Calculated properties

According to r2SCAN, MgCsSb in P2<sub>1</sub>3 has a formation enthalpy of -0.59 eV per atom.

At the r2SCAN+rVV10 level, SbB4As3O16 in P-4 shows a formation enthalpy of -1.83 eV per atom.

At the r2SCAN+rVV10 level, vanadium diiodide in R-3m shows a formation enthalpy of -0.85 eV per atom. As measured, VI2 (CdI2 type, P-3m1) has a formation enthalpy of -252 kJ/mol.

At the r2SCAN level, Ga<sub>4</sub>Zn<sub>9</sub>Cu<sub>10</sub>Ni<sub>3</sub> in R-3m shows a formation enthalpy of -0.16 eV per atom.

At the r2SCAN level, K6Ni2Sn5As7 in P3m1 shows a formation enthalpy of -0.45 eV per atom.

At the r2SCAN level, Rh2Te3 in R-3c shows a formation enthalpy of -0.43 eV per atom.

At the r2SCAN level, FeCaPH in P4/nmm shows a formation enthalpy of -0.79 eV per atom.

At the r2SCAN level, Ta<sub>3</sub>Rb<sub>4</sub>SbO<sub>12</sub> in R-3m shows a formation enthalpy of -2.56 eV per atom.

According to PBEsol, PbBiAu<sub>4</sub> in F-43m has a formation enthalpy of -0.07 eV per atom.

At the r2SCAN level, OsCrK<sub>2</sub>O<sub>6</sub> in Fm-3m shows a formation enthalpy of -1.73 eV per atom.

According to r2SCAN, ThIrPN in P4/nmm (no spin) has a formation enthalpy of -1.43 eV per atom.

At the r2SCAN level, tribarium tungstate in P-1 shows a formation enthalpy of -2.91 eV per atom.

According to r2SCAN+rVV10, rubidium tetrachlorochromate(II) in P2<sub>1</sub>/c has a formation enthalpy of -1.94 eV per atom.

According to r2SCAN+U, Fe<sub>2</sub>BiKO<sub>5</sub> in R3 has a formation enthalpy of -1.59 eV per atom.

According to r2SCAN+rVV10, ScMnLiSe<sub>3</sub> in P6<sub>3</sub>22 has a formation enthalpy of -1.49 eV per atom.

According to PET-OMat-S (machine-learned potential), D019 Ti3In in P63/mmc has a formation enthalpy of -0.14 eV per atom.

According to PBEsol, Mg<sub>7</sub>Li in P-6m2 has a formation enthalpy of -0.02 eV per atom.

At the r2SCAN+U level, Na<sub>2</sub>Al<sub>2</sub>O<sub>7</sub>B<sub>2</sub> in P312 shows a formation enthalpy of -2.85 eV per atom.

According to PBE, Al<sub>2</sub>Ir<sub>2</sub>Ca in P4/nmm has a formation enthalpy of -0.75 eV per atom.

At the r2SCANh level, LiRhSeS in P-3m1 shows a formation enthalpy of -0.98 eV per atom.

At the PBEsol level, UCs<sub>4</sub>O<sub>5</sub> in I4/m shows a formation enthalpy of -2.27 eV per atom.

At the PBEsol level, NbGa2Al in I-4m2 shows a formation enthalpy of -0.41 eV per atom.

According to r2SCAN+rVV10, HeAlF₃ in #227 has a formation enthalpy of -3.08 eV per atom.

At the r2SCAN level, HgLi<sub>2</sub>B<sub>2</sub> in R-3m shows a formation enthalpy of -0.22 eV per atom.

According to r2SCAN+rVV10, PbMg<sub>3</sub>O in Pm-3m has a formation enthalpy of -1.10 eV per atom.

According to r2SCAN, Ti2SnAs in P-6m2 has a formation enthalpy of -0.58 eV per atom.

According to r2SCAN+rVV10, Mn<sub>3</sub>Cu<sub>2</sub>Te<sub>4</sub> in I-42m has a formation enthalpy of -0.35 eV per atom.

According to r2SCAN, IrW<sub>2</sub>B<sub>2</sub> in Immm has a formation enthalpy of -0.32 eV per atom.

At the r2SCAN level, Tl<sub>3</sub>Mg<sub>4</sub>Ge<sub>4</sub> in C2/m shows a formation enthalpy of 0.07 eV per atom.

According to PBEsol, CsCl-type GaRu has a formation enthalpy of -0.30 eV per atom. In experiments on it, the formation enthalpy is -70.8 kJ/mol (powder, high-temperature direct synthesis calorimetry).

At the PET-OMAD-S (machine-learned potential) level, rock-salt LaTe in Fm-3m shows a formation enthalpy of -1.42 eV per atom. When it is measured, the formation enthalpy is -279.2 kJ/mol (298 K, Knudsen effusion mass spectrometry).

At the r2SCAN level, RaLuCuSe3 in P21/m shows a formation enthalpy of -1.73 eV per atom.